Simulation summary

Q: What does DFT-r2SCAN give for Cu2Lu6Sn (Immm, orthorhombic)?
A: The V/N is 24.1 Å3/atom.

Task: estimate the DFT-PBE result for Ag6Co5Ir (P3m1, trigonal).
Answer: V/N 14.8 Å3/atom

Task: estimate the DFT-r2SCAN result for Ca8PdSnO12 (R-3).
Answer: V/N 13.0 Å3/atom

Task: estimate the DFT-r2SCAN result for Al4Ir3Rh (P4/mmm, tetragonal).
Answer: V/N 13.3 Å3/atom

Q: What does DFT-r2SCAN give for TiCu2Al (Fm-3m)?
A: The V/N is 13.4 Å3/atom.
When it is measured, the volume is 13.66 Å³/atom (diffraction).

Task: estimate the DFT-r2SCAN result for caesium trifluoride (Pnnm, orthorhombic).
Answer: V/N 25.2 Å3/atom

Task: estimate the DFT-r2SCAN result for BCNi2O6 (P2/c, monoclinic).
Answer: V/N 8.6 Å3/atom

Task: estimate the DFT-r2SCAN result for HfN2S2Tb2 (P21/c, monoclinic).
Answer: V/N 18.5 Å3/atom

Q: What does DFT-r2SCAN give for Li2Mg5Ni3O10 (P-1, triclinic)?
A: The V/N is 8.9 Å3/atom.

Task: estimate the DFT-PBEsol result for Mg2O8Pt3 (R-3m, rhombohedral).
Answer: V/N 11.7 Å3/atom

Task: estimate the r²SCAN+U result for vanadium dibromide (P312, trigonal).
Answer: V/N 25.8 Å3/atom

Q: What does DFT-r2SCAN give for LiMn2SbTe (P4mm, tetragonal)?
A: The V/N is 25.5 Å3/atom.

Task: estimate the PET-MAD-S 1.6 (machine-learned potential) result for MgO (Fm-3m) (at 1.5 GPa).
Answer: V/N 9.2 Å3/atom
In the lab, MgO (Fm-3m) at ambient pressure shows a volume of 9.34 Å³/atom (296 K, diffraction).

Task: estimate the PET-OMAD-S (machine-learned potential) result for TaRuN (P4/nmm).
Answer: V/N 11.8 Å3/atom

Task: estimate the r²SCAN+rVV10 result for AuCoO2 (R-3m, rhombohedral).
Answer: V/N 10.8 Å3/atom

Task: estimate the DFT-PBEsol result for BGeLiO4 (I-4, tetragonal).
Answer: V/N 10.0 Å3/atom
In the lab, BGeLiO4 (I-4) shows a volume of 9.99 Å³/atom (diffraction).